Compound & Symmetry & Case & lab value & Functional & Remark & Result \\
\hline
ThTe2I2 & C2/m & sheet, 2 layers & - & r2SCAN+D3(BJ) & - & cleaving energy 0.2 J m-2 \\
HgPd$_{2}$Te$_{3}$ & P-3m1, trigonal & - & - & r2SCAN+rVV10 & - & volume 24 Å³/atom \\
beta-gallium(II) sulfide & P6$_{3}$/mmc, hexagonal & sheet, layer number N = 1 & - & DFT (LDA) & - & cleaving energy 0.1 J m-2 \\
half-Heusler ZrIrSb & - & - & optical gap 1.9 eV (diffuse reflectance) & r2SCAN+rVV10 & - & calculated energy gap 1.7 eV \\
RbGdTe$_{4}$ & P4/nbm, tetragonal & - & - & DFT (PBE) & - & formation enthalpy -1.0 eV atom⁻¹ \\
In$_{2}$NP & P3m1, trigonal & - & - & DFT (LDA) & - & volume 19 Å³/atom \\
silicon-I & - & - & volume 20.02 Å³/atom (300 K, diffraction) & MEAM (force field) & - & volume 20 Å³/atom \\
Tl3AsS3 & R3m & - & - & RPBE & - & conduction-band effective mass 0.34 m_e \\
RuCu & P-6m2, hexagonal & - & - & DFT (PBEsol) & doubtful & room-temperature resistivity 15 μΩ·cm \\
BeZnS$_{2}$ & R3m, rhombohedral & +1.5% uniaxial strain parallel to [0001] & - & DFT (PBEsol) & - & lowest optical-branch frequency at the BZ center (negative for an imaginary mode) 111.2 cm⁻¹; mean κ$_{lat}$ (T = 300 K) 26.36 W/(m K); c-axis component of the lattice thermal conductivity tensor at 300 K 22.05 W/(m K); orientation-averaged phonon thermal conductivity at 300 K for isotopically pure material 28.53 W/(m K) \\
KCO$_{2}$(NO$_{3}$) & P1, triclinic & - & - & DFT (r2SCAN) & - & static ε$_{r}$ 5 \\
TiCl$_{2}$ (titanium dichloride) & Fm-3m, cubic & - & - & DFT (PBEsol) & - & maximum site-projected spin moment 1.549 μB \\
La$_{2}$Be$_{2}$O$_{5}$ (lanthanum beryllate) & C2/c, monoclinic & - & La2Be2O5 (monoclinic, C2/c): density 6.061 g/cm³ (single crystal) & DFT (PBE) & - & mass density 4.51 g cm⁻³; E$_{compound}$ − E$_{competing}$ phases 181 meV/atom; crystal binding energy relative to isolated atoms 6.44 eV atom⁻¹ \\
Na$_{3}$As$_{7}$ & R3m, rhombohedral & - & - & G0W0 with spin-orbit coupling & - & calculated energy gap 1.0 eV \\
KAuF$_{4}$ (potassium tetrafluoroaurate) & I4/mcm, tetragonal & - & density 5.07 g/cm³ (KBrF4 type, powder, X-ray density) & DFT (PBE) & - & mass density 4.64 g cm⁻³; E$_{compound}$ − E$_{competing}$ phases -117 meV/atom; crystal binding energy relative to isolated atoms 3.23 eV atom⁻¹ \\
TiVF$_{8}$ & P4/mmm, tetragonal & - & - & r2SCANh & - & maximum atomic magnetic moment μ$_{max}$ 0.76 μB; saturation magnetization 0.00 T; magnetic energy difference ΔE = E$_{other}$ − E$_{FM}$ (lowest-energy other order) -27 meV per magnetic atom \\
MoSeTe & R3m, rhombohedral & sheet, 2 ML & - & DFT (LDA) & - & cleaving energy 0.3 J m-2 \\
Mg5Sb2Te2 & R-3m & - & - & DFT (r2SCAN) & - & hole effective mass in the heaviest direction 0.85 m_e; energy separation between the highest and second-highest valence bands at the VBM k-point 0.04 eV; minimum interband spacing to the next-higher band over near-edge electron states 0.70 eV; smallest separation ΔE$_{min}$ to the next band for near-edge hole states 0.00 eV; r2SCAN conduction-band N$_{v}$*K* 5.2 \\
zinc-blende BeSe & F-43m & at 6 GPa & BeSe (adamantine, F-43m) at ambient pressure: band gap 4.3 eV (300 K) & HSE06@PBE & - & calculated energy gap 3.3 eV \\
Ba$_{2}$NiTiO$_{6}$ & R-3m, rhombohedral & - & - & DFT (r2SCAN) & - & formation enthalpy -2.6 eV atom⁻¹ \\
MoS$_{2}$ (molybdenum disulfide) & - & sheet, bilayer, 0° twist, S at the hollow site & - & DFT (PBE) & doubtful & electron affinity χ 4.1 eV \\
LiBeH$_{3}$ & C222$_{1}$, orthorhombic & - & LiBeH3 (Pnma): volume 6.30 Å³/atom (diffraction) & DFT (r2SCAN) & - & volume 9 Å³/atom \\
RbIrSn$_{2}$ & Cmcm, orthorhombic & - & - & DFT (r2SCAN) & - & net magnetic moment μ 0.0 μ_B/atom \\
BeTe (beryllium telluride) & F-43m, cubic & +0.75% isotropic strain within the (001) plane & - & PET-OMAD-S (machine-learned potential) & - & volume 22 Å³/atom \\
InGaTe2 & R3m & - & - & DFT (r2SCAN) & - & calculated energy gap 0.8 eV \\
Hf$_{5}$Al$_{3}$ & P6$_{3}$/mcm, hexagonal & - & - & DFT (r2SCAN) & the magnetic order is undecided & maximum atomic magnetic moment μ$_{max}$ 0.11 μB; saturation magnetization 0.04 T; magnitude of the spin polarisation of the Fermi-level density of states 4 %; magnetic energy difference ΔE = E$_{other}$ − E$_{FM}$ (lowest-energy other order) 2 meV per magnetic atom \\
BeAl2S4 & P-42m & - & - & DFT (r2SCAN) & - & calculated direct band gap 3.34 eV \\
CsPt$_{3}$PbBi$_{2}$ & R-3m, rhombohedral & - & - & DFT (r2SCAN) & - & mass density 9.79 g cm⁻³; crystal binding energy relative to isolated atoms 3.72 eV atom⁻¹; density of states at the Fermi level 0.922 per eV per atom \\
ThMgAsN & P4/nmm, tetragonal & - & - & hybrid DFT (HSE06) & - & formation enthalpy -1.4 eV atom⁻¹ \\
ZrTaBN & Cmcm, orthorhombic & - & - & DFT (PBE) & - & mass density 10.44 g cm⁻³; E$_{compound}$ − E$_{competing}$ phases 69 meV/atom; crystal binding energy relative to isolated atoms 7.67 eV atom⁻¹; density of states at the Fermi level 0.35 per eV per atom \\
defect chalcopyrite zinc gallium telluride & - & - & - & r2SCAN+rVV10 & - & formation enthalpy -0.4 eV atom⁻¹ \\
AmB$_{6}$ (americium hexaboride) & Pm-3m, cubic & - & - & DFT (PBE) & - & maximum atomic magnetic moment μ$_{max}$ 6.24 μB; saturation magnetization 0.00 T; magnitude of the spin polarisation of the Fermi-level density of states 0.0 %; magnetic energy difference ΔE = E$_{other}$ − E$_{FM}$ (lowest-energy other order) -41 meV per magnetic atom \\